Computed values

Measurements on undoped GeTe (distorted rock salt, R3m) find a band gap of 0.6 eV. With HSE06, we obtain for Re substituting for Ge in α-GeTe [R3m] (1 in 27) a computed maximum gap around the Fermi energy of 0.513 eV, a computed E_gap (HOMO-LUMO) of 0.513 eV, a net magnetic moment of the simulation cell (spin only) of 1 Bohr magnetons and a largest local magnetic moment (spin contribution) of 0.738 Bohr magnetons.

Experiment gives undoped MgGeO3 (Pbca) an optical gap of 5.68 eV (polycrystal, 295 K, diffuse reflectance). Calculations on germanium-site vanadium in post-perovskite magnesium metagermanate (1 in 6) with GW (G0W0 from r2SCAN) yield a computed maximum gap around the Fermi energy of 2.512 eV and a computed E_gap (HOMO-LUMO) of 2.512 eV.